Computed values

MgCu2-type SrAl₂ | DFT (PBEsol) | lowest optical phonon frequency at Γ (imaginary shown as negative) 131.3 cm⁻¹ | isotropically averaged linear thermal expansion coefficient (TEC) at 300 K 17.59 10⁻⁶/K | Grüneisen coefficient at a temperature of 300 K 1.579 | heat capacity at 300 K under constant pressure 73.50 J/(mol K) | third-law entropy at 298.15 K 98.31 J/(mol K)
Hf₂TiN₃ (P3̄m1, No. 164) | PET-OMAD-S (machine-learned potential) | lowest optical phonon frequency at Γ (imaginary shown as negative) 109.3 cm⁻¹ | isotropically averaged linear thermal expansion coefficient (TEC) at 300 K 7.650 10⁻⁶/K | Grüneisen coefficient at a temperature of 300 K 1.885 | heat capacity at 300 K under constant pressure 117.78 J/(mol K) | third-law entropy at 298.15 K 121.92 J/(mol K)
CaCd₂As₂ (P3̄m1, No. 164) | PET-OMAD-S (machine-learned potential) | lowest optical phonon frequency at Γ (imaginary shown as negative) 64.18 cm⁻¹ | isotropically averaged linear thermal expansion coefficient (TEC) at 300 K 15.40 10⁻⁶/K | α⊥c(300 K) 12.12 10⁻⁶/K | linear thermal expansion coefficient parallel to the c axis at 300 K 21.96 10⁻⁶/K | Grüneisen coefficient at a temperature of 300 K 1.425 | heat capacity at 300 K under constant pressure 122.80 J/(mol K)
RuCu (P6̄m2, No. 187) | DFT (PBEsol) | lowest optical phonon frequency at Γ (imaginary shown as negative) 126.0 cm⁻¹ | isotropically averaged linear thermal expansion coefficient (TEC) at 300 K 10.31 10⁻⁶/K | α⊥c(300 K) 7.068 10⁻⁶/K | linear thermal expansion coefficient parallel to the c axis at 300 K 16.80 10⁻⁶/K | Grüneisen coefficient at a temperature of 300 K 2.327 | heat capacity at 300 K under constant pressure 49.96 J/(mol K)
KLiTe (P4/nmm, No. 129) | PET-OMAD-S (machine-learned potential) | lowest optical phonon frequency at Γ (imaginary shown as negative) 66.65 cm⁻¹ | isotropically averaged linear thermal expansion coefficient (TEC) at 300 K 34.61 10⁻⁶/K | α⊥c(300 K) 21.64 10⁻⁶/K | linear thermal expansion coefficient parallel to the c axis at 300 K 60.54 10⁻⁶/K | Grüneisen coefficient at a temperature of 300 K 1.519 | heat capacity at 300 K under constant pressure 73.89 J/(mol K)
HfSe₂ (P2₁/c, No. 14) | PET-OMAD-S (machine-learned potential) | lowest optical phonon frequency at Γ (imaginary shown as negative) 58.06 cm⁻¹ | isotropically averaged linear thermal expansion coefficient (TEC) at 300 K 4.444 10⁻⁶/K | Grüneisen coefficient at a temperature of 300 K 0.421 | heat capacity at 300 K under constant pressure 71.91 J/(mol K) | third-law entropy at 298.15 K 114.54 J/(mol K)
Heusler ZrCu₂Al | DFT (PBEsol) | lowest optical phonon frequency at Γ (imaginary shown as negative) 134.6 cm⁻¹ | isotropically averaged linear thermal expansion coefficient (TEC) at 300 K 11.10 10⁻⁶/K | Grüneisen coefficient at a temperature of 300 K 1.763 | heat capacity at 300 K under constant pressure 95.92 J/(mol K) | third-law entropy at 298.15 K 133.20 J/(mol K)
NaLaS₂ (R3̄m, No. 166) | DFT (PBEsol) | lowest optical phonon frequency at Γ (imaginary shown as negative) 114.9 cm⁻¹ | isotropically averaged linear thermal expansion coefficient (TEC) at 300 K 18.70 10⁻⁶/K | Grüneisen coefficient at a temperature of 300 K 1.393 | heat capacity at 300 K under constant pressure 96.52 J/(mol K) | third-law entropy at 298.15 K 135.36 J/(mol K)
scheelite-type BaWO₄ | DFT (PBEsol) | lowest optical phonon frequency at Γ (imaginary shown as negative) 57.52 cm⁻¹ | isotropically averaged linear thermal expansion coefficient (TEC) at 300 K 11.97 10⁻⁶/K | Grüneisen coefficient at a temperature of 300 K 1.142 | heat capacity at 300 K under constant pressure 118.20 J/(mol K) | third-law entropy at 298.15 K 156.12 J/(mol K) [measured: linear thermal expansion coefficient 35.11 10⁻⁶/K (single crystal, along c, 303.15 to 1423.15 K, dilatometry), heat capacity 133.8 J/(mol K) (298 K), standard entropy 154.1 J/(mol K) (298 K)]
cubic perovskite KTaO₃, at 2 GPa | PET-OMAD-S (machine-learned potential) | lowest optical phonon frequency at Γ (imaginary shown as negative) 121.3 cm⁻¹ | isotropically averaged linear thermal expansion coefficient (TEC) at 300 K 5.521 10⁻⁶/K | Grüneisen coefficient at a temperature of 300 K 1.247 | heat capacity at 300 K under constant pressure 101.65 J/(mol K) | third-law entropy at 298.15 K 110.50 J/(mol K) [measured: KTaO3 (Pm-3m) at ambient pressure: heat capacity 100 J/(mol K) (powder, 303.15 K, differential scanning calorimetry); KTaO3 (cubic perovskite, Pm-3m) at ambient pressure: linear thermal expansion coefficient 6.7 10⁻⁶/K (single crystal), Grüneisen parameter 1.4 (298 K)]
hexagonal diamond Sn (P63/mmc) | DFT (PBEsol) | lowest optical phonon frequency at Γ (imaginary shown as negative) 24.88 cm⁻¹ | isotropically averaged linear thermal expansion coefficient (TEC) at 300 K 4.625 10⁻⁶/K | α⊥c(300 K) 4.117 10⁻⁶/K | linear thermal expansion coefficient parallel to the c axis at 300 K 5.639 10⁻⁶/K | Grüneisen coefficient at a temperature of 300 K 0.509 | heat capacity at 300 K under constant pressure 24.24 J/(mol K) [measured: Sn (I41/amd): Grüneisen parameter 2.25 (298 K, from compiled expansion), heat capacity 25.8 J/(mol K) (291 K); Sn (body-centered tetragonal, I41/amd): linear thermal expansion coefficient 23 10⁻⁶/K (293 K); Sn (white tin (tetragonal), I41/amd): linear thermal expansion coefficient 15.45 10⁻⁶/K (single crystal, in the basal plane, 293 K); Sn (β, I41/amd): linear thermal expansion coefficient 30.9 10⁻⁶/K (along c, 298 K, X-ray camera)]
rhombohedral LaOF (R-3m) | PET-OMAD-S (machine-learned potential) | lowest optical phonon frequency at Γ (imaginary shown as negative) 111.2 cm⁻¹ | isotropically averaged linear thermal expansion coefficient (TEC) at 300 K 12.54 10⁻⁶/K | Grüneisen coefficient at a temperature of 300 K 1.842 | heat capacity at 300 K under constant pressure 67.11 J/(mol K) | third-law entropy at 298.15 K 75.84 J/(mol K)
CuAl3 (I4/mmm) | PET-OMAD-S (machine-learned potential) | lowest optical phonon frequency at Γ (imaginary shown as negative) 97.65 cm⁻¹ | isotropically averaged linear thermal expansion coefficient (TEC) at 300 K 14.61 10⁻⁶/K | α⊥c(300 K) 14.33 10⁻⁶/K | linear thermal expansion coefficient parallel to the c axis at 300 K 15.15 10⁻⁶/K | Grüneisen coefficient at a temperature of 300 K 1.510 | heat capacity at 300 K under constant pressure 93.96 J/(mol K)
Ca₂Pd₂Mg (Immm, No. 71) | DFT (PBEsol) | lowest optical phonon frequency at Γ (imaginary shown as negative) 95.88 cm⁻¹ | isotropically averaged linear thermal expansion coefficient (TEC) at 300 K 14.60 10⁻⁶/K | Grüneisen coefficient at a temperature of 300 K 1.438 | heat capacity at 300 K under constant pressure 122.60 J/(mol K) | third-law entropy at 298.15 K 185.50 J/(mol K)
AlBNP (R3m, No. 160) | DFT (PBEsol) | lowest optical phonon frequency at Γ (imaginary shown as negative) 195.0 cm⁻¹ | isotropically averaged linear thermal expansion coefficient (TEC) at 300 K 3.139 10⁻⁶/K | α⊥c(300 K) 3.424 10⁻⁶/K | linear thermal expansion coefficient parallel to the c axis at 300 K 2.570 10⁻⁶/K | Grüneisen coefficient at a temperature of 300 K 0.717 | heat capacity at 300 K under constant pressure 62.20 J/(mol K)
CaGaGeH (P3m1, No. 156) | PET-OMAD-S (machine-learned potential) | lowest optical phonon frequency at Γ (imaginary shown as negative) 143.4 cm⁻¹ | isotropically averaged linear thermal expansion coefficient (TEC) at 300 K 24.11 10⁻⁶/K | α⊥c(300 K) 5.597 10⁻⁶/K | linear thermal expansion coefficient parallel to the c axis at 300 K 61.15 10⁻⁶/K | Grüneisen coefficient at a temperature of 300 K 1.873 | heat capacity at 300 K under constant pressure 81.28 J/(mol K)
cubic CaF₂ | DFT (PBEsol) | lowest optical phonon frequency at Γ (imaginary shown as negative) 254.1 cm⁻¹ | isotropically averaged linear thermal expansion coefficient (TEC) at 300 K 18.50 10⁻⁶/K | Grüneisen coefficient at a temperature of 300 K 1.786 | heat capacity at 300 K under constant pressure 67.59 J/(mol K) | third-law entropy at 298.15 K 69.18 J/(mol K) [measured: linear thermal expansion coefficient 19.5 10⁻⁶/K (fluorite, 273 to 373 K), Grüneisen parameter 1.723 (fluorite, 273.15 K), heat capacity 66.9 J/(mol K) (fluorite, single crystal, 296.5 K), standard entropy 16.4 cal/(mol K) (fluorite, 298 K)]
CaNi₂Si₂ (I4/mmm, No. 139) | DFT (PBEsol) | lowest optical phonon frequency at Γ (imaginary shown as negative) 141.9 cm⁻¹ | isotropically averaged linear thermal expansion coefficient (TEC) at 300 K 11.78 10⁻⁶/K | Grüneisen coefficient at a temperature of 300 K 1.617 | heat capacity at 300 K under constant pressure 114.95 J/(mol K) | third-law entropy at 298.15 K 131.10 J/(mol K)
SrCu₂Ge₂ (I4/mmm, No. 139) | DFT (PBEsol) | lowest optical phonon frequency at Γ (imaginary shown as negative) 49.57 cm⁻¹ | isotropically averaged linear thermal expansion coefficient (TEC) at 300 K 15.98 10⁻⁶/K | Grüneisen coefficient at a temperature of 300 K 1.769 | heat capacity at 300 K under constant pressure 123.60 J/(mol K) | third-law entropy at 298.15 K 187.00 J/(mol K)
NaHg2 (P6/mmm) | DFT (PBEsol) | lowest optical phonon frequency at Γ (imaginary shown as negative) 28.01 cm⁻¹ | isotropically averaged linear thermal expansion coefficient (TEC) at 300 K 40.81 10⁻⁶/K | α⊥c(300 K) 21.40 10⁻⁶/K | linear thermal expansion coefficient parallel to the c axis at 300 K 79.63 10⁻⁶/K | Grüneisen coefficient at a temperature of 300 K 2.248 | heat capacity at 300 K under constant pressure 80.40 J/(mol K)
Ga₂AlN₃ (I4̄m2, No. 119) | DFT (PBEsol) | lowest optical phonon frequency at Γ (imaginary shown as negative) 172.8 cm⁻¹ | isotropically averaged linear thermal expansion coefficient (TEC) at 300 K 3.615 10⁻⁶/K | Grüneisen coefficient at a temperature of 300 K 0.823 | heat capacity at 300 K under constant pressure 101.82 J/(mol K) | third-law entropy at 298.15 K 86.28 J/(mol K)
LuRu₂Si₂ (I4/mmm, No. 139) | PET-OMAD-S (machine-learned potential) | lowest optical phonon frequency at Γ (imaginary shown as negative) 78.95 cm⁻¹ | isotropically averaged linear thermal expansion coefficient (TEC) at 300 K 7.712 10⁻⁶/K | Grüneisen coefficient at a temperature of 300 K 1.588 | heat capacity at 300 K under constant pressure 111.70 J/(mol K) | third-law entropy at 298.15 K 148.60 J/(mol K)
KBi₂ (Fd3̄m, No. 227) | PET-OMAD-S (machine-learned potential) | lowest optical phonon frequency at Γ (imaginary shown as negative) 37.20 cm⁻¹ | isotropically averaged linear thermal expansion coefficient (TEC) at 300 K 25.45 10⁻⁶/K | Grüneisen coefficient at a temperature of 300 K 1.986 | heat capacity at 300 K under constant pressure 77.58 J/(mol K) | third-law entropy at 298.15 K 170.22 J/(mol K)
pyrite FeS2 (Pa-3) | PET-OMAD-S (machine-learned potential) | lowest optical phonon frequency at Γ (imaginary shown as negative) 199.8 cm⁻¹ | isotropically averaged linear thermal expansion coefficient (TEC) at 300 K 8.552 10⁻⁶/K | Grüneisen coefficient at a temperature of 300 K 1.593 | heat capacity at 300 K under constant pressure 62.04 J/(mol K) | third-law entropy at 298.15 K 52.65 J/(mol K) [measured: linear thermal expansion coefficient 9.13 10⁻⁶/K (pyrite, 313 K), Grüneisen parameter 1.5 (at normal volume (V/V0 = 1)), heat capacity 62.17 J/(mol K) (298 K), standard entropy 52.93 J/(mol K) (298 K)]